First-principles data

When Hf₃GeC₂ (P6₃/mmc, hexagonal) is calculated with DFT-r2SCAN, the modulus of rigidity is 130 GPa, the Young's modulus (Y) is 316 GPa, the negative ratio of transverse to axial strain is 0.22, the D_calc is 11.9 g/cm³, the K is 185 GPa and the Ranganathan–Ostoja-Starzewski anisotropy index is 0.02.

We ran DFT-HSE06 on MnInO₃ (P-1, triclinic) and found that its largest unsigned sphere-projected magnetic moment among manganese sites is 3.32 μ_B. Experimentally, MnInO3 (P63cm) has an ordered moment of 3.25 μB (for Mn, at 1.5 K, by neutron diffraction, on a powder).

We ran HSE03 on In12C2P3N (P1) (+2.4% biaxial strain in the (001) plane, other dimensions held) and found that its density of states within about 0.4 eV of the Fermi energy is 0.240 states/eV per atom.

We ran mBEEF on Sr₃CaO₄ (Pm-3m, cubic) and found that its volume per atom is 16.8 Å^3/atom.

When Ga₂VO₄ (Imma, orthorhombic) is calculated with r²SCAN+U, the vibrational free energy at 50 K is 70 meV/atom, the vibrational free energy at 100 K is 69 meV/atom, the vibrational free energy at 200 K is 63 meV/atom, the vibrational free energy at 298 K is 49 meV/atom, the vibrational free energy at 600 K is -28 meV/atom and the vibrational free energy at 1000 K is -186 meV/atom.

When Hf2ZnN (P63/mmc) is calculated with phonons alone in PBEsol, at 300 K, the 300 K mean free path of conduction electrons is 5.7 nm.

We ran DFT-r2SCAN on B₃P₂Sb (Imm2, orthorhombic) (+3.6% strain along [100], no Poisson relaxation) and found that its calculated lowest direct band-gap energy E_dir is 1.031 eV.

We ran DFT-r2SCAN on cubic perovskite PbMoO3 (Pm-3m) and found that its ΔE_f is -1.71 eV per atom.

When the tetragonal CuCr₂O₄ (1 1 0) surface (I4₁/amd, tetragonal) (a half-occupied layer of Cu termination above 2 O, from the bulk band edges) is calculated with DFT-HSE06, the E_vac − E_CBM is 4.40 eV.

When the CuInTe₂(001)/K₂HgO₂(001) heterointerface is calculated with r²SCAN+rVV10 with HSE06 band edges, the VBM of CuInTe₂ relative to K₂HgO₂ is -0.109 eV and the CBM of CuInTe₂ relative to K₂HgO₂ is -2.56 eV.

We ran r²SCAN+rVV10 on Ta₂W₂O₁₁ (C2/m, monoclinic) (face: (1 0 0)) and found that its surface energy γ of the (100) face with its energetically favored termination is 0.63 J/m².

We ran r²SCAN+rVV10 on KOsCl₆ (R-3, rhombohedral) and found that its density of states effective mass for electrons is 9.3 m_0, its conduction band effective density of states N_c at 300 K is 7.1e+20 per cm³, its energy separation to the next conduction band of the same spin is 0.00 eV, its m_h* is 2.4 m_0, its density of states effective mass of holes is 7.2 m_0 and its effective density of states at the valence band edge at 300 K is 4.8e+20 per cm³.

We ran DFT-r2SCAN on Na₃RuO₄ (C2/m, monoclinic) (remark: without LO-TO splitting) and found that its ω_max(Γ) is 715 cm^-1.

We ran DFT-r2SCAN on LaY₂Pd₂Al₇ (R-3m, rhombohedral) and found that its number of 5d electrons per lanthanum atom in filled states is 2.2, its lanthanum 5d band centre (filled states only, Fermi level at zero) is -2.28 eV, its number of 4f electrons per lanthanum atom in filled states is 0.2, its lanthanum 4f band centre (filled states only, Fermi level at zero) is -2.06 eV, its number of 4d electrons per yttrium atom in filled states is 2.2 and its yttrium 4d band centre (filled states only, Fermi level at zero) is -1.76 eV.

When C₁₀H₉AgF₃N₃O₃S (P-1, triclinic) is calculated with r²SCAN+rVV10, the ⟨V_Bader⟩(F) is 14.7 Å^3.

We ran r²SCAN+rVV10 on La₅CoSb₂ (Pbam, orthorhombic) and found that its number of 5s electrons per antimony atom in filled states is 1.5, its antimony 5s band centre (filled states only, Fermi level at zero) is -9.30 eV, its number of 5p electrons per antimony atom in filled states is 3.7 and its antimony 5p band centre (filled states only, Fermi level at zero) is -2.58 eV.

When Mg₂InGa₆ (Immm, orthorhombic) is calculated with DFT-r2SCAN, the C11 is 82.0 GPa, the C12 is 22.1 GPa, the C13 is 43.3 GPa, the C22 is 95.7 GPa, the C23 is 44.9 GPa and the C33 is 116 GPa.

We ran DFT-PBEsol on In₂Cu₃SnSb₃ (Cm, monoclinic) (uniaxial [010] strain of -1.5%) and found that its uniaxial tensile stress (negative in compression) is -0.328 GPa.

We ran r²SCAN+rVV10 with HSE06 band edges on the N_S defect in hexagonal GaS and found that its (0/-1) defect level above the top of the valence band is 0.58 eV and its (0/-1) defect level below the bottom of the conduction band is 1.82 eV.

We ran DFT-PBEsol on ZnV₂O₆ (C2, monoclinic) (remark: doubtful: the cell's symmetry or starting geometry may have kept it from a lower structure) and found that its shortest Zn–neighbor distance in the first coordination shell is 1.908 Å and its largest Zn–ligand distance in the first coordination shell is 1.969 Å.

When Cd₄SSe₂Te (P4/mmm, tetragonal) is calculated with PET-MAD-S 1.6 (machine-learned potential), the elastic constant C44 is 27.76 GPa, the VRH Poisson's ratio is 0.289, the polycrystalline longitudinal elastic wave velocity v_l is 3.851 km s⁻¹, the S-wave velocity of the polycrystalline material is 2.098 km s⁻¹ and the elastic Debye temperature θ_D is 242.5 K.

We ran r²SCAN+rVV10 on RbGeClF2 (P21/m) and found that its electron effective mass along a is 1.2 m_0, its effective electron mass in the b direction is 2.2 m_0 and its m_e* (⊥ ab) is 44 m_0.

When the neutral Va_Ni defect in Mg₃NiO₄ (Pm-3m, cubic) (Ni-rich) is calculated with r²SCAN+U, the change in net magnetic moment is 0.0 μ_B.

We ran PET-MAD-S 1.6+D3(BJ) (machine-learned potential) on CdGaAlSTe₃ (P1, triclinic) and found that its elastic Debye temperature θ_D is 209.0 K.